At the PET-MAD-S 1.6 (machine-learned potential) level, CHfNTi (P3m1, no. 156) shows a GH of 140.8 GPa, a Hill-averaged Young's modulus of 351.9 GPa, an elastic stiffness coefficient c11 of 465.7 GPa, an elastic stiffness coefficient c12 of 130.2 GPa, an elastic stiffness coefficient c13 of 102.3 GPa and an elastic stiffness coefficient c33 of 509.9 GPa.
According to PBE0, Sc2AlN3 (P-3m1) (+2% biaxial strain in the (10-10) plane) has a computed lowest direct bandgap of 3.697 eV.
According to r²SCAN, of the electrons alone, at long wavelengths, Ba3TeO6 (R-3) has an index of refraction (n) of 1.924 and a birefringence δ of 0.023.
According to r2SCAN, LaNaTe4 (P4/nbm, no. 125) has a bulk modulus K of 29 GPa.
At the PBEsol level, CLi2P2 (I4/mmm, no. 139) (remark: doubtful) shows a static dielectric constant ε0 of 14.
At the PBE level, Hf2OS (P63/mmc, no. 194) shows a magnetization M of 0.0 Bohr magnetons per atom.
At the r2SCAN level, B3KNa2O6 (P21/c, no. 14) shows a crystal density of 2.49 g/cm³, a decomposition energy ΔEd (compound minus competing phases) of 14 meV atom⁻¹ and an E_coh of 5.65 eV per atom.
At the rev-vdW-DF2 level, I2Pb (Pmmn, no. 59) shows a crystal density of 5.87 g/cm³ and a decomposition energy ΔEd (compound minus competing phases) of 45 meV atom⁻¹. Experiment gives I2Pb (hexagonal (brucite type), P-3m1) a density of 6.16 g/cm³.
At the PBE level, AlO4P (Amm2, no. 38) shows a crystal density of 1.59 g/cm³, a decomposition energy ΔEd (compound minus competing phases) of 346 meV atom⁻¹ and an E_coh of 5.52 eV per atom. Experimentally, AlO4P (phase not stated) has a density of 2618 kg/m³ (single crystal).
According to HSE06+D3, Cl4CuGa (P-42c, no. 112) has a magnetization M of 0.0 Bohr magnetons per atom.
At the PBEsol level, La2Ru2I (P63/mmc) shows a lowest zone-centre optical mode frequency of 25 1/cm and a highest zone-centre vibrational wavenumber excluding the longitudinal-optical (LO) shift of 171 1/cm.
At the r²SCAN+rVV10 level, NaOH·H2O (P2, no. 3) shows a cell volume per atom of 9 Å³/atom.
At the GW (G0W0@PBE) level, zinc blende BP shows a computed lowest direct bandgap of 4.283 eV. Experimentally, BP (F-43m) has a smallest direct gap of 4.25 eV (film, photo- and electroreflectance).
According to r²SCAN+D3, BaCl5Pt (P-4m2, no. 115) has a crystal density of 3.89 g/cm³ and a decomposition energy ΔEd (compound minus competing phases) of 80 meV atom⁻¹.
According to r2SCAN, Ga2Ge4Sr (Cmcm, no. 63) has a crystal density of 5.50 g/cm³, an E_coh of 3.58 eV per atom and a N(EF) of 0.011 per eV per atom.
At the PBE level, Al3BTa4W (P-31m, no. 162) shows a ΔHf of -0.4 eV per atom.